We ran WC on MoRu4Cu intermetallic in I422, tetragonal (with the lattice vectors of MoCo4Cu) and found that its theoretical energy gap is 0.00 eV.

When C8Br8O2Te2 in P-1, triclinic is calculated with N12-SX, the theoretical energy gap is 1.52 eV.

When MgHg2F6 (magnesium mercury fluoride) in P-31m, trigonal is calculated with DD-r2SCANH, the theoretical energy gap is 5.41 eV.

We ran HSE on CuZnBr4 (copper zinc bromide) in I-4, tetragonal and found that its theoretical energy gap is 1.86 eV.

When LaCe3O4Se3 in Amm2, orthorhombic is calculated with HSE, the theoretical energy gap is 1.89 eV.

When Sc8CO3S3 in R-3m, rhombohedral is calculated with r²SCAN, the theoretical energy gap is 0.00 eV.

When La11Co4Ga9 intermetallic in Cmmm, orthorhombic is calculated with r²SCAN, the theoretical energy gap is 0.00 eV.

When RbCuZrSe3 (rubidium copper zirconium selenide) in Cmcm, orthorhombic (lattice parameters and atomic positions from r2SCAN+rVV10) is calculated with r2SCAN0, the theoretical energy gap is 1.85 eV. Experiment gives RbCuZrSe3 (Cmcm) a band gap of 0.95 eV (diffuse reflectance).

We ran optB88-vdW on ordered Mg0.2Hg0.8Se0.8Te0.2 in I-4m2, tetragonal (biaxial ε_∥ = +3.6%, (001) plane) and found that its theoretical energy gap is 0.00 eV.

When Nb3Pd2 intermetallic in I4/mmm, tetragonal (biaxial ε_∥ = +1.5%, (001) plane) is calculated with GGA-PBEsol, the theoretical energy gap is 0.00 eV.

We ran r²SCAN on Ti4AuSnN2 (titanium gold tin nitride) in P-6m2, hexagonal and found that its theoretical energy gap is 0.00 eV.

We ran HISS on the (100) surface of PtPdZn4 intermetallic in C2/m, monoclinic (film thickness 12.2 Å) and found that its theoretical energy gap is 0.00 eV.

When litidionite (KNaCuSi4O10) is calculated with r²SCAN, the theoretical energy gap is 2.07 eV.

We ran HSE on C12H11NO3 in Pc, monoclinic and found that its theoretical energy gap is 4.15 eV.

We ran LC-ωPBE on ordered Cs0.5Rb0.5SrP in P4mm, tetragonal and found that its theoretical energy gap is 6.27 eV.

We ran HSE on ZnO (zinc oxide) (uniaxial ε_[11-20] = +2%, ε_⊥ = 0) and found that its theoretical energy gap is 2.46 eV. Measurements on unstrained ZnO (wurtzite, P63mc) find a band gap of 3.37 eV.